Calculated properties

Ba3Pb(SO4)4 [Pm]
functional: r2SCAN shifted to the HSE06 gap+SOC
onset of direct absorption at 1 per μm: 5.65 eV
calculated onset above band gap: 0.05 eV
onset of direct absorption at 10 per μm: 5.67 eV
direct absorption at 589 nm: 0.00 per μm
efficiency of an ideal solar cell 0.5 μm thick by direct absorption: 0.0 %

Cs3H2F [I4/mmm]
functional: HSE06 hybrid DFT
calculated band gap: 3.64 eV

amorphous In15Te67Se18
functional: r2SCAN+rVV10
remark: a learned potential made the glass
density: 5.728 g/cm³
Young's modulus: 23.865 GPa
mean coordination: 2.813
mean bond length: 2.802 Å
formation energy: -0.105 eV/atom

Ta2Si(101) covered by Cu(111)
functional: r2SCAN+rVV10
work of separation: 3.66 J/m²
work of adhesion (at most twice the metal's surface energy): 3.66 J/m²
contact angle: 13 degrees
spacing: 1.76 Å

Y2PtSi [Amm2]
functional: r2SCAN meta-GGA
reflectance (450 nm): 47 %
reflectance (550 nm): 50 %
reflectance (633 nm): 54 %
reflectance (650 nm): 53 %

rutile tin(IV) oxide [P42/mnm], Y-for-Sn substitution (Y_Sn)
functional: r2SCAN with HSE06 band edges
remark: further charges may be stable
unpaired electrons (charge 0): 1
unpaired electrons (charge -1): 0.00

In4AsPBi2 [I-4], biaxial ε_∥ = +0.75%, (001) plane
functional: r2SCAN meta-GGA
energy relative to the unstrained cell: 0.701 meV/atom
mean in-plane stress, positive in tension: 0.460 GPa

H2ScBr5 [P1]
functional: DD-r2SCANH
calculated smallest direct gap: 5.370 eV

MgCoCu2B [P4/mmm]
functional: PET-OMat-S (machine-learned potential)
bulk modulus: 131 GPa

CdCl2-type nickelous iodide
functional: PBE+D3
formation energy: -0.13 eV/atom
experiment: formation enthalpy -96.4 kJ/mol, or -0.333 eV per atom (at 298 K, from a review of thermodynamic data)

Cu2CdSnSeS3 [Cm]
functional: HSEsol
calculated least direct gap: 1.04 eV
calculated band gap with spin-orbit coupling: 1.02 eV
density: 5.15 g/cm³
energy above competing phases: 3 meV/atom

Ta8W2Mo [C2/m]
functional: r2SCAN meta-GGA
calculated band gap: 0.00 eV

HfZrRu2Bi2 [P-4m2], on the lattice of HfZrRu2Sb2
functional: DFT-LDA
density of states within about 0.2 eV of the Fermi level: 1.264 states/eV per atom

In0.125Ga0.875As/GaAs on In0.6875Al0.3125P(001)
functional: HSE06+SOC
electron barrier from the first layer into the second: 0.125 eV
hole barrier from the first layer into the second: -0.026 eV
calculated first layer's gap: 0.946 eV
calculated second layer's gap: 1.046 eV

Ba2PdHg3Ga4 [P-4m2]
functional: HSE06 hybrid DFT
volume: 24.6 Å³/atom

Ru2SeS3 [P21]
functional: r2SCAN+SOC
remark: The undoped crystal's own electrons and holes change the coefficient by 10 μV/K or more up to 10¹⁸ per cm³ at 600 K and up to 10²⁰ at 900 K, and the second set's often at heavier doping and lower temperature too. Those values, of which some even have their sign reversed, hang on the gap, and on giving electrons and holes the same relaxation time. r2SCAN usually makes a gap too narrow. HSE06 gives these bands a gap of 1.45 eV
undoped conductivity over relaxation time (best conducting, 600 K): 0.015 ×10¹⁸ per Ω m s
undoped conductivity over relaxation time (best conducting, 900 K): 0.27 ×10¹⁸ per Ω m s
undoped conductivity over relaxation time (second, 600 K): 0.015 ×10¹⁸ per Ω m s
undoped conductivity over relaxation time (second, 900 K): 0.27 ×10¹⁸ per Ω m s
undoped conductivity over relaxation time (third, 600 K): 0.015 ×10¹⁸ per Ω m s
undoped conductivity over relaxation time (third, 900 K): 0.26 ×10¹⁸ per Ω m s